{"compound": "BaGaAlO4 (barium gallium aluminum oxide)", "space_group": "C2", "method": "r²SCAN", "average volume per atom [Å³/atom]": 15}
{"compound": "Zr2Ti2TeSSe6", "space_group": "Pm", "system": "1 + 1 superlattice", "method": "rev-vdW-DF2", "average volume per atom [Å³/atom]": 24}
{"compound": "ordered Cs1.5Rb1.5Bi", "space_group": "P3m1", "method": "PET-OMAD-S (machine-learned potential)", "average volume per atom [Å³/atom]": 53}
{"compound": "MgMnPd4Au2N2", "space_group": "I4/mmm", "method": "GGA-PBEsol", "remark": "not the ground state", "average volume per atom [Å³/atom]": 14}
{"compound": "PtPdGe4 (platinum palladium germanide)", "space_group": "P4/mmm", "method": "r²SCAN", "average volume per atom [Å³/atom]": 18}
{"compound": "ZrCoIrGa", "space_group": "F-43m", "method": "r²SCAN", "average volume per atom [Å³/atom]": 15}
{"compound": "CaAl2 intermetallic", "space_group": "R-3m", "method": "PBEsol+D3", "remark": "doubtful: it relaxed to a cell whose proportions differ from the given one's by over 8%", "average volume per atom [Å³/atom]": 22, "experiment": "CaAl2 (Fd-3m): volume = 21.49 Å³/atom (diffraction)"}
{"compound": "Mn3Co20B6 (manganese cobalt boride)", "space_group": "Fm-3m", "method": "r²SCAN", "average volume per atom [Å³/atom]": 10}
{"compound": "Rb4As2O7", "space_group": "C2", "method": "r²SCAN", "average volume per atom [Å³/atom]": 19}
{"compound": "CaCu4In intermetallic", "space_group": "F-43m", "method": "SevenNet-0 (machine-learned potential)", "average volume per atom [Å³/atom]": 16}
{"compound": "ZrPtPdIn intermetallic", "space_group": "F-43m", "method": "HSE", "average volume per atom [Å³/atom]": 18}
{"compound": "ZrIr0.5Mn0.5Ge", "space_group": "Pnma", "system": "substitutionally disordered alloy", "method": "r²SCAN", "average volume per atom [Å³/atom]": 17}